We ran r2SCAN+rVV10 with HSE06 band edges on the silver vacancy in ZnCuAgSiTe4 in I-4 (in the growth that favours it most) and found that its energy of formation for net charge 0 with the electron chemical potential at the VBM is 0.31 eV and its energy of formation for net charge -1 with the electron chemical potential at the VBM is 0.35 eV.
We ran PBEsol+DMFT on MnCoCl3I in P1 (remark: not the ground state) and found that its maximum dynamically screened moment of a d shell in the paramagnetic state is 4.838 μB and its max. d-shell μ_inst is 4.854 μB.
When PdBa2H6 in Cmce is calculated with r2SCAN with spin–orbit coupling, the magnitude of the valence-band spin splitting is 0.00 meV, the valence-band linear Rashba/Dresselhaus spin-splitting coefficient is 0.00 eV Å, the magnitude of the conduction-band spin splitting is 0.00 meV and the k-linear conduction-band spin-splitting coefficient is 0.00 eV Å.
When Mn13CoIr2 in P4/mmm is calculated with vdW-DF2 (remark: doubtful), the DOS within ~0.4 eV of E_F is 1.486 states/eV per atom, the electron spin polarization in an energy window around E_F is 5.11 % and the highest spin magnetic moment among all atomic sites is 1.096 μB.
We ran the study of a defect (r2SCAN+rVV10, along one configuration coordinate) on Bi on Te's site in Mg2TeSe in R3m and found that its full width at half maximum of the defect emission at 300 K is 0.37 eV and its Huang-Rhys factor of the defect is 15.5.
When GaScZnO4 in Imma is calculated with r2SCAN, the lattice vibrational free energy at 50 K is 66 meV/atom, the lattice vibrational free energy at 100 K is 65 meV/atom, the lattice vibrational free energy at 200 K is 58 meV/atom, the lattice vibrational free energy at 298 K is 43 meV/atom, the lattice vibrational free energy at 600 K is -39 meV/atom and the lattice vibrational free energy at 1000 K is -203 meV/atom.
When RuScSr2O6 in P21/c is calculated with r2SCAN, the magnetization M is 0.00 Bohr magnetons per atom.
When Ti3B3N in Cmcm is calculated with HSE06, the mass per unit volume is 4.86 g cm⁻³ and the energy above the lowest-energy combination of other phases is 19 meV/atom.
We ran r2SCAN on the dilute limit of Si doping in NbTi7N8 in Fm-3m (remark: it replaces Nb) and found that its solution energy at the solubility limit is 1.77 eV and its volume change is -5.6 Å³ per solute atom.
We ran r2SCAN on CoZr2Si in Pmc21 and found that its EFG tensor eigenvalue V_zz for Co is 4.09 ×10²¹ V/m², its EFG asymmetry parameter η at the Co site is 0.45, its absolute value of eQV_zz/h at the cobalt nucleus is 41.6 MHz, its max. NQR freq. (Co) is 8.73 MHz, its EFG tensor eigenvalue V_zz for Si is -0.54 ×10²¹ V/m² and its EFG asymmetry parameter η at the Si site is 0.44.
When Bi2CeLi3 in P-3m1 (at 600 K) is calculated with r2SCAN, the median mean free path of heat-carrying phonons is 23 nm, the median group velocity of heat-carrying phonons is 1.8 km s⁻¹ and the thermal-conductivity-weighted median phonon lifetime is 12 ps.
When YLa4As5 in I4/m is calculated with r2SCAN+rVV10, the single-crystal elastic constant C16 is 18.4 GPa.
When AlLa2Ge2 in C2/c is calculated with r2SCAN, the PDOS(E_F) of lanthanum 5d orbitals per eV per atom of La is 0.72, the PDOS(E_F) of lanthanum 4f orbitals per eV per atom of La is 0.066, the PDOS(E_F) of aluminum 3p orbitals per eV per atom of Al is 0.19, the PDOS(E_F) of germanium 4s orbitals per eV per atom of Ge is 0.029 and the PDOS(E_F) of germanium 4p orbitals per eV per atom of Ge is 0.22.
We ran r2SCAN on Ru2FeNb3 in Cmmm and found that its nearest-neighbour Nb–Fe distance is 2.68 Å and its nearest-neighbour Nb–Ru distance is 2.70 Å.
We ran r2SCAN+rVV10 on BiSnPt2Ba in P21/m and found that its magnetization M is 0.00 Bohr magnetons per atom.
When Pt5Pd2Sc5 in C2/m is calculated with r2SCAN, the ε″ (interband, 0.5 eV) is 123, the ε″ (interband, 0.75 eV) is 60, the ε″ (interband, 1 eV) is 33, the ε″ (interband, 1.25 eV) is 22, the ε″ (interband, 1.5 eV) is 18 and the ε″ (interband, 2 eV) is 13.
We ran PBEsol on AlMn2Si in I4/mmm (spins ferromagnetic) and found that its DOS within ~0.4 eV of E_F is 0.603 states/eV per atom, its electron spin polarization in an energy window around E_F is -39.77 % and its highest spin magnetic moment among all atomic sites is 1.930 μB.
We ran r2SCAN+U on apatite-type Mn3Ba5O12F and found that its ΔE_hull is 0.0 meV/atom and its mass per unit volume is 4.81 g cm⁻³.
We ran r2SCAN on Li2EuGeSe4 in I-42m and found that its EFG tensor eigenvalue V_zz for Se is 32.4 ×10²¹ V/m² and its EFG asymmetry parameter η at the Se site is 0.16.
When C4H8ClNO2S in P21/c is calculated with r2SCAN+rVV10, the average partial charge on carbon by Bader partitioning is 0.34 e, the average partial charge on hydrogen by Bader partitioning is 0.31 e, the average partial charge on oxygen by Bader partitioning is -1.25 e, the average partial charge on nitrogen by Bader partitioning is -1.36 e, the average partial charge on sulfur by Bader partitioning is 0.77 e and the average partial charge on chlorine by Bader partitioning is -0.74 e.
When MoTi2Si2 in P4/mbm is calculated with r2SCAN, the ε″ (interband, 3 eV) is 18 and the ε″ (interband, 5 eV) is 10.
We ran HSE06 on carbon substituting for oxygen next to lithium in an interstitial position in beta-gallium(III) oxide in C2/m and found that its binding energy for C_{O}^{0} + Li_{i}^{+1} ⇌ (C_{O}-Li_{i})^{+1} (> 0 is attractive) is 0.20 eV and its binding energy for C_{O}^{-2} + Li_{i}^{+1} ⇌ (C_{O}-Li_{i})^{-1} (> 0 is attractive) is 1.21 eV.
When HfMnCuSe4 in Imma is calculated with r2SCAN, the average partial charge on copper by Bader partitioning is 0.50 e, the average partial charge on manganese by Bader partitioning is 1.20 e, the average partial charge on hafnium by Bader partitioning is 2.09 e and the average partial charge on selenium by Bader partitioning is -0.95 e.
When the (110) face of Cd2HgO3 in Imm2 (top layer a half layer of O, then Cd, O and Cd and, on the other side, top layer a half layer of O, then Hg) is calculated with r2SCAN, the average surface energy is 0.82 J/m² and the mean tensile surface stress averaged over in-plane directions is 0.0 N/m.
We ran r2SCAN on In7Ag4La3 in C2/m and found that its ω_p is 3.15 eV, its Fermi-surface rms average of v_F is 4.72 ×10⁵ m/s, its ρλ is 25.0 ×10⁻¹⁶ Ω m², its smallest principal plasma frequency is 2.39 eV, its maximum plasma frequency is 3.70 eV and its product of bulk resistivity and mean free path (ρ_0λ) along the optimal axis is 17.9 ×10⁻¹⁶ Ω m².
We ran HSE06 on Ga2Rh3Mo in P4/mmm and found that its bulk modulus is 248 GPa.
When Sn3Y in I4/mmm is calculated with r2SCAN, the computed E_gap with SO coupling is 0.00 eV.
When PtK2As2 in Cmcm is calculated with r2SCAN+rVV10, the K 3p PDOS per atom integrated over occupied states is 6.0, the band center ε_3p − E_VBM of occupied K states is -15.40 eV, the Pt 5d PDOS per atom integrated over occupied states is 9.0, the band center ε_5d − E_VBM of occupied Pt states is -3.22 eV, the As 4s PDOS per atom integrated over occupied states is 1.7 and the band center ε_4s − E_VBM of occupied As states is -11.24 eV.
We ran vdW-DF-cx on rhombohedral molybdenum disulphide (at 4 GPa) and found that its mean atomic volume is 16.5 Å^3/atom. Measurements on MoS2 (R3m) at ambient pressure find a volume of 17.73 Å³/atom (diffraction).
We ran r2SCAN with HSE06 band edges on Li on Cd's site in Cd2BeO3 in Cmc21 (in the growth that favours it most) and found that its energy of formation for net charge +1 with the electron chemical potential at the VBM is 1.17 eV, its energy of formation for net charge 0 with the electron chemical potential at the VBM is 1.29 eV and its energy of formation for net charge -1 with the electron chemical potential at the VBM is 2.00 eV.
When WTa2O8 in Cm is calculated with PBEsol, the computed bandgap energy is 0.00 eV.
When TiHfBS in R3m is calculated with r2SCAN, the DOS within ~0.2 eV of E_F is 0.422 states/eV per atom, the mean carrier speed at the Fermi energy is 4.006 10⁵ m/s, the direction-averaged Drude plasma frequency is 3.681 eV, the unscreened plasma energy in the basal plane is 4.289 eV, the c-axis Drude plasma frequency is 1.966 eV and the ρ_0λ averaged over transport directions is 15.70 10⁻¹⁶ Ω m².